With HSE06, we obtain for zircon-type ScPO4 in I41/amd a calculated E_g of 6.70 eV. Measurements on it find a band gap of 7.2 eV.